Calculated properties

MnCoSe2 [P-4m2]; r2SCAN+rVV10 (remark: doubtful: it relaxed to a cell whose proportions differ from the given one's by over 8%); energy of formation: -0.4 eV per atom
melt-quenched amorphous As26S74 (at.%); r2SCAN+rVV10 (remark: a learned potential made the glass); electronic dielectric constant: 5.86; static dielectric constant: 7.98
Cr3V [P4/mmm]; r2SCAN + SOC; orbital moments (spins along c, V): -0.021 μB; orbital moments (spins along a, V): -0.019 μB
SrSnCl4 [I-4m2]; r2SCAN+rVV10; energy above hull: 112 meV/atom; cohesive energy: 3.74 eV/atom; density: 2.81 g/cm³; formation energy with spin-orbit coupling: -1.962 eV/atom
Ni6CrTa [Pmm2]; r²SCAN; elastic constant (C11): 392 GPa; elastic constant (C12): 131 GPa; elastic constant (C13): 140 GPa; elastic constant (C22): 361 GPa; elastic constant (C23): 156 GPa; elastic constant (C33): 357 GPa
FeSc5Se6 [P-31m]; HSE (remark: not the ground state); density of states within about 0.4 eV of the Fermi level: 0.357 states/eV per atom; spin polarisation near the Fermi level: -8.78 %; largest spin moment on one atom: 2.903 μB
PdCs2F6 [P-3m1]; GGA-PBEsol; lowest optical phonon at the zone centre (negative if imaginary): 51.49 cm⁻¹; mean electronic relative permittivity: 2.646; long-wavelength refractive index (mean over directions): 1.627; birefringence (extraordinary less ordinary index): -0.041
C7H7NO3S [P-1], at 6 GPa; rVV10 (remark: without LO-TO splitting); top optical phonon: 3219 cm⁻¹
YxBi1−xVO4 (x = 0.5) [I41/amd], chemically disordered alloy; HSE; calculated band gap with spin-orbit coupling: 4.18 eV [expt.: undoped Y0.5Bi0.5VO4 (alloy, I41/amd): band gap = 2.7 eV (diffuse reflectance onset)]
MgTb2 [I4/mmm]; r²SCAN; absorption of a small sphere in water (400 to 700 nm): 17 μm²/μm³; absorption of a small sphere in water (700 to 1350 nm): 6.1 μm²/μm³
B2NP [P3m1], +1% biaxial strain in the (10-10) plane; GGA-PBEsol (remark: without LO-TO splitting); top optical phonon: 944 cm⁻¹
CuYO3 [Pnma], at a temperature of 300 K; r²SCAN; median speed (heat carriers along the worst direction): 2.2 km/s; median lifetime (heat carriers along the worst direction): 13 ps
SnCdCu2Te2S2 [Fmm2], interstitial H atom (H_i), in the growth environment that most promotes this defect; r2SCAN+rVV10 with HSE06 band edges (remark: further charges may be stable); formation energy with Fermi level at valence band top (charge +1): 1.01 eV; formation energy with Fermi level at valence band top (charge -1): 2.25 eV
RuW2HfO8 [Cmm2], (010) slab, 3.4 Å slab; HSE (remark: doubtful: it includes the strain energy of another functional's geometry); surface energy: 0.9 J/m²
In0.35Zn0.26W0.2Sn0.19Ox glass; r2SCAN+rVV10 (remark: a learned potential made the glass; this method failed its lab check; its conductivities tend to be low); Allen-Feldman thermal conductivity at 300 K: 0.696 W/(m K); thermal diffusivity at 300 K: 0.282 mm²/s
AgScGe [P-6m2]; r²SCAN; volume: 19 Å³ per atom
ScHfZr3 [Cm], +1.6% biaxial strain in the (001) plane; r²SCAN; density of states within about 0.2 eV of the Fermi level: 1.442 states/eV per atom; energy relative to the unstrained cell: 4.647 meV/atom; mean in-plane stress, positive in tension: 1.913 GPa
CuGeAsS [Pca21]; r²SCAN; shear modulus: 39 GPa; Young's modulus: 101 GPa
ScAgAuGa [F-43m]; r²SCAN; shear modulus: 18.2 GPa; Young's modulus: 51.7 GPa; Poisson ratio: 0.42; density: 9.93 g/cm³; hydrostatic bulk modulus: 113 GPa; universal anisotropy index: 19
Ta2CN [P4/mmm]; r²SCAN; mean Bader charge (Ta): 1.98 e; mean Bader charge (C): -2.07 e; mean Bader charge (N): -1.90 e
Si2ON2 [Cmc21], Sc on Si's site; HSE (remark: further charges may be stable); emission width at 300 K (electron capture at charge 0): 0.78 eV
TiHfCAs [P-6m2]; r²SCAN; states at the Fermi level: 0.63 per eV per atom
In2NiMg8 [Immm]; r²SCAN; shear modulus: 25.5 GPa; Young's modulus: 64.9 GPa; Poisson ratio: 0.27; density: 3.47 g/cm³; hydrostatic bulk modulus: 47.2 GPa; universal anisotropy index: 0.61
ordered Ba0.75Ca0.25 [Cmmm]; r²SCAN (remark: without LO-TO splitting); top optical phonon: 112 cm⁻¹
CuPt6Mo [P4/mmm]; r²SCAN; unscreened plasma energy of free electrons: 3.89 eV; least unscreened plasma energy over polarisations: 3.46 eV; plasmonic quality −ε1/ε2 at 633 nm: 0.34; sunlight absorbed by an opaque piece: 29 %; daylight through a 10 nm film: 8 %; width of hyperbolic range: 0.00 eV
HgYCsSe3 [Cmcm]; r2SCAN+rVV10; elastic constant (C11): 63.8 GPa; elastic constant (C12): 16.8 GPa; elastic constant (C13): 12.3 GPa; elastic constant (C22): 36.6 GPa; elastic constant (C23): 11.7 GPa; elastic constant (C33): 83.6 GPa
Ca2CuZn2P3 [P63/mmc]; r2SCANh; calculated band gap: 0.9 eV
CrCeBaN4 [P21/m]; r²SCAN; distance to the next valence band: 0.00 eV
BaInAlTe4 [P4/nbm]; GGA-PBEsol; elastic constant C33: 52.97 GPa; elastic constant C44: 11.39 GPa; Poisson's ratio (Hill average): 0.269; longitudinal speed of sound in a polycrystal: 2.753 km/s; transverse speed of sound in a polycrystal: 1.548 km/s; elastic Debye temperature: 155.3 K
PtSi2 [Cmce], fixed NiSi2 cell; GGA-PBEsol; electron-phonon coupling constant λ: 0.388; electrons' mean free path at 300 K: 9.230 nm
Nb6InSi [P-4]; r²SCAN; net moment: 0.0 μB per atom
Zr5YN6 [P-3m1]; r²SCAN; density: 7.02 g/cm³; energy above competing phases: 15 meV/atom; cohesive energy: 7.05 eV/atom; states at Fermi level: 0.28 per eV per atom